| formula | unit cell volume [Å³], experimental |
|---|---|
| Al (Fm-3m, 4 atoms per cell, diffraction) | 65.64 |
| LaMg3 (cubic BiF3-type, Fm-3m, 16 atoms per cell, single crystal, powder X-ray diffraction) | 416.5 |
| LuOs2 (hexagonal Laves C14, MgZn2-type, P63/mmc, 12 atoms per cell, 300 K, powder XRD) | 207.3 |
| MnC2N10H8 (P21, Z = 2, 173 K, diffraction) | 446.7 |